First-principles data

InScLi<sub>2</sub>Cl<sub>6</sub> [R-3] was studied in r2SCAN+rVV10, where its quadrupole coupling size (Sc) equals 1.93 MHz, its highest NQR line (Sc) equals 0.414 MHz, its field gradient Vzz (In) equals -3.66 ×10²¹ V/m², its field gradient's asymmetry (In) equals 0.00, its quadrupole coupling size (In) equals 68.4 MHz and its highest NQR line (In) equals 11.4 MHz.
ZrPt<sub>2</sub>Ge [Cmcm] was studied in r²SCAN, where its quadrupole coupling size (Ge) equals 5.20 MHz and its highest NQR line (Ge) equals 0.862 MHz.
Within r²SCAN, SrB<sub>2</sub>O<sub>4</sub> [Cc] is found to have a nearest neighbours (B–O) of 1.34 Å and a nearest neighbours (Sr–O) of 2.57 Å.
In the lab, unstrained BeNaAs (P63/mmc) shows a volume of 18.85 Å³/atom (diffraction). Within LDA, BeNaAs [P6<sub>3</sub>/mmc] (+2% biaxial strain in the (10-10) plane) is found to have a volume of 18.3 Å³/atom.
Within r2SCAN shifted to the HSE06 gap with spin–orbit coupling, K2Hg2PtCl8 [C2/m] is found to have a refractive index at long wavelengths of 1.89, an electronic permittivity of 3.57, a refractive index at 589 nm of 1.94, a birefringence at long wavelengths of 0.186, a birefringence at 589 nm of 0.200 and a Abbe number of 22.
Within r²SCAN, TcFe<sub>10</sub>Cu<sub>7</sub>O<sub>24</sub> [C2/m] is found to have a magnetic moment of 0.00 μB/atom.
Within r2SCAN with HSE06 band edges, a cobalt atom occupying an antimony lattice site (CoSb) in weberite-type Ca<sub>2</sub>Sb<sub>2</sub>O<sub>7</sub> (site 4d at 0.25 0.25 0.75) (remark: further charges may be stable) is found to have a unpaired electrons (charge +1) of 3, a unpaired electrons (charge 0) of 2, a unpaired electrons (charge -1) of 1 and a unpaired electrons (charge -2) of 0.00.
the MgCa<sub>2</sub>O<sub>3</sub>(11-20) surface [P-3m1] (8.1 Å film) was studied in rev-vdW-DF2 (remark: doubtful: it includes the strain energy of another functional's geometry), where its surface energy equals 1.70 J/m2.
Within r²SCAN, the (001) surface of Sr3In2Ge [Cmcm] (ending in In over Sr) is found to have a work function of 3.10 eV.
Within r²SCAN, Ni<sub>2</sub>Zr<sub>3</sub>Hf<sub>2</sub> [C2/m] is found to have a mean Bader charge (Hf) of 0.70 e, a mean Bader charge (Zr) of 0.82 e and a mean Bader charge (Ni) of -1.93 e.
Within r²SCAN, Bi<sub>7</sub>Pa<sub>3</sub>Y<sub>4</sub> [C2/m] is found to have a largest atomic moment of 1.39 μB, a magnetisation of 0.00 T, a size of the spin polarisation at Fermi level of 0.00 % and a lead of parallel spins over the best other order of -23 meV per magnetic atom.
Within r²SCAN, pyrite-type SnO<sub>2</sub> (+1% uniaxial strain along [111]) is found to have a lowest optical phonon at the zone centre (negative if imaginary) of 108.5 cm⁻¹.
Within r²SCAN, K2NiF4-type Rb2ZnF4 [I4/mmm] is found to have a field gradient Vzz (Rb) of -0.38 ×10²¹ V/m², a field gradient's asymmetry (Rb) of 0.00, a quadrupole coupling size (Rb) of 1.23 MHz, a highest NQR line (Rb) of 0.616 MHz, a field gradient Vzz (Zn) of -3.12 ×10²¹ V/m² and a field gradient's asymmetry (Zn) of 0.00.
the orthorhombic PbO(100)/orthorhombic Si<sub>2</sub>N<sub>2</sub>O(100) interface was studied in r2SCAN+rVV10, where its shortest distance across equals 2.41 Å.
A sulfur-on-silicon antisite defect (SSi) in CdAg<sub>4</sub>Si<sub>2</sub>S<sub>7</sub> [Cc] (site 4a at 0.14 0.19 0.72) was studied in r2SCAN with HSE06 band edges (remark: further charges may be stable), where its zero phonon line (hole capture at charge -2) equals 1.27 eV, its relaxation energy (hole capture at charge -2) equals 0.27 eV, its mean phonon energy (hole capture at charge -2) equals 22 meV, its classical barrier to nonradiative capture (hole capture at charge -2) equals 0.95 eV, its emission peak if radiative (hole capture at charge -2) equals 1.01 eV and its emission width at 300 K (hole capture at charge -2) equals 0.29 eV.
Within r2SCAN with HSE06 band edges, an iron atom occupying a scandium lattice site (FeSc) in Al<sub>4</sub>Sc<sub>2</sub>Sr<sub>6</sub>O<sub>15</sub> [C2] is found to have a transition level below conduction band (+2/+1) of 5.28 eV, a transition level above valence band (+1/0) of 1.12 eV, a transition level below conduction band (+1/0) of 4.66 eV, a transition level above valence band (0/-1) of 3.59 eV and a transition level below conduction band (0/-1) of 2.19 eV.
Within r²SCAN, α-TaK<sub>2</sub>F<sub>7</sub> is found to have a nearest neighbours (Ta–F) of 1.94 Å and a nearest neighbours (K–F) of 2.63 Å.
Within r²SCAN, Zr<sub>3</sub>GeO [Cmcm] is found to have a mean phonon frequency (Zr) of 176 cm-1, a mean phonon frequency (Ge) of 193 cm-1 and a mean phonon frequency (O) of 364 cm-1.
A cadmium vacancy defect (VCd) in Cd<sub>3</sub>Mg<sub>2</sub>Se<sub>5</sub> [I-4m2] (site 4e at 0 0 0.2) was studied in r2SCAN+rVV10 with HSE06 band edges, where its unpaired electrons (charge +2) equals 0.00, its unpaired electrons (charge -1) equals 1 and its unpaired electrons (charge -2) equals 0.00.
An arsenic atom occupying a sulfur lattice site (AsS) in Li<sub>4</sub>P<sub>2</sub>S<sub>6</sub> [P-3m1] (site 6i at 0.23 0.77 0.24, in the growth that favours it most) was studied in r2SCAN with HSE06 band edges, where its formation energy with Fermi level at valence band top (charge +3) equals -0.32 eV, its formation energy with Fermi level at valence band top (charge +2) equals -0.09 eV, its formation energy with Fermi level at valence band top (charge +1) equals 0.39 eV, its formation energy with Fermi level at valence band top (charge 0) equals 1.66 eV and its formation energy with Fermi level at valence band top (charge -1) equals 3.47 eV.
Within r²SCAN, PdFe<sub>4</sub>Zr [F-43m] is found to have a lowest optical phonon at the zone centre (negative if imaginary) of 121.0 cm⁻¹.
Within r²SCAN, Ir<sub>4</sub>Ca<sub>2</sub>GeP<sub>3</sub> [P-4m2] is found to have an electrons per atom (filled shells, Ir 5d) of 8.0, a band centre from the Fermi level (filled shells, Ir 5d) of -3.65 eV, an electrons per atom (filled shells, Ge 4s) of 1.4, a band centre from the Fermi level (filled shells, Ge 4s) of -9.75 eV, an electrons per atom (filled shells, Ge 4p) of 2.9 and a band centre from the Fermi level (filled shells, Ge 4p) of -4.43 eV.
C13H14CoN2O8S2 [P-1] was studied in r2SCAN+rVV10, where its volume equals 10.2 Å³/atom.
Measurements on RuPbO3 (Pnma) find a bulk modulus of 189.8 GPa (orthorhombic perovskite Pbnm, powder, 300 K, synchrotron XRD in diamond anvil cell). Within r²SCAN, perovskite RuPbO<sub>3</sub> [Pnma] is found to have a bulk modulus of 192 GPa.